{"formula": "tetragonal Ga2Se2Te", "sg": "I41md, no. 109", "case": "-2% uniaxial strain along [001]", "xc": "PBEsol", "theoretical smallest direct gap [eV]": 1.760}
{"formula": "GeSi3", "sg": "P3m1", "case": "+2.4% biaxial strain in the (0001) plane, other dimensions held", "xc": "HSE06", "theoretical smallest direct gap [eV]": 0.999}
{"formula": "triclinic ZrSe2Br2", "sg": "P-1, no. 2", "case": "nanosheet, 1 layer", "xc": "HSE06+D3", "theoretical smallest direct gap [eV]": 2.371}
{"formula": "ilmenite-type NbLiO3", "sg": "R-3, no. 148", "case": "+4.5% shear strain between [1-100] and [11-20]", "xc": "HISS", "theoretical smallest direct gap [eV]": 6.301, "energy relative to the unstrained cell [meV/atom]": 4.255, "shear stress [GPa]": 2.711, "measured": "unstrained NbLiO3 (R3c): smallest direct gap 4.12 eV (optical absorption)"}
{"formula": "trigonal Mo2AgLuO8", "sg": "P-3m1, no. 164", "case": "at 15 GPa", "xc": "r2SCAN", "theoretical smallest direct gap [eV]": 2.912, "measured": "Mo2AgLuO8 (scheelite-type, I41/a) at ambient pressure: band gap 3.08 eV"}
{"formula": "tetragonal ZnSiN2", "sg": "I-42d, no. 122", "case": "-1% biaxial strain in the (001) plane", "xc": "LDA", "theoretical smallest direct gap [eV]": 3.479}
{"formula": "monoclinic KH2PO3S", "sg": "Cm, no. 8", "xc": "HSE06@PBE", "theoretical smallest direct gap [eV]": 6.051}
{"formula": "Ca2HfS4", "sg": "Pbam", "case": "on the lattice of Sr2HfS4", "xc": "PBEsol", "theoretical smallest direct gap [eV]": 1.500}
{"formula": "orthorhombic MgBaS2", "sg": "Cmcm, no. 63", "xc": "GW (G0W0 from PBEsol)", "theoretical smallest direct gap [eV]": 3.740}
{"formula": "diamond (C)", "case": "-1.2% uniaxial strain along [111]", "xc": "MS0", "theoretical smallest direct gap [eV]": 6.749, "measured": "unstrained C (diamond, Fd-3m): smallest direct gap 7.5 eV (approximate)"}
{"formula": "tetragonal TlLi2SbO4", "sg": "I-42m, no. 121", "case": "on the lattice of Li2TlAsO4", "xc": "r²SCAN+D4", "theoretical smallest direct gap [eV]": 2.188}
{"formula": "monoclinic Au2Rb6IBr3", "sg": "C2, no. 5", "xc": "HSE06", "theoretical smallest direct gap [eV]": 3.903}